Simulation summary

Task: estimate the a hybrid's calculation of manganese's light (HSE06 ΔSCF on r²SCAN+U's structure, scaled to measurement) result for ilmenite-type MgGeO3 in R-3.
Answer: luminescence energy of divalent manganese 1.824 eV

Task: estimate the a hybrid's calculation of manganese's light (HSE06 ΔSCF on r²SCAN+U's structure, scaled to measurement) result for SrZn2O3 in Immm.
Answer: luminescence energy of divalent manganese 1.572 eV

Q: What does a hybrid's calculation of manganese's light (HSE06 ΔSCF on r²SCAN+U's structure, scaled to measurement) give for wurtsalt ZrZnN2?
A: The luminescence energy of divalent manganese is 1.761 eV.

Q: What does a hybrid's calculation of manganese's light (HSE06 ΔSCF on r²SCAN+U's structure, scaled to measurement) give for hexagonal AlCdLiF6 in P6_322?
A: The luminescence energy of divalent manganese is 2.48 eV.

Task: estimate the a hybrid's calculation of manganese's light (HSE06 ΔSCF on r²SCAN+U's structure, scaled to measurement) result for triclinic GaMg2Lu3Ge2O12 in P1.
Answer: luminescence energy of divalent manganese 2.05 eV

Task: estimate the a hybrid's calculation of manganese's light (HSE06 ΔSCF on r²SCAN+U's structure, scaled to measurement) result for Sr2CaF6 in P-3m1.
Answer: luminescence energy of divalent manganese 2.38 eV

Q: What does a hybrid's calculation of manganese's light (HSE06 ΔSCF on r²SCAN+U's structure, scaled to measurement) give for CaO?
A: The luminescence energy of divalent manganese is 2.101 eV.

Q: What does a hybrid's calculation of manganese's light (HSE06 ΔSCF on r²SCAN+U's structure, scaled to measurement) give for SrYMgTaO6 in P21?
A: The luminescence energy of divalent manganese is 1.66 eV.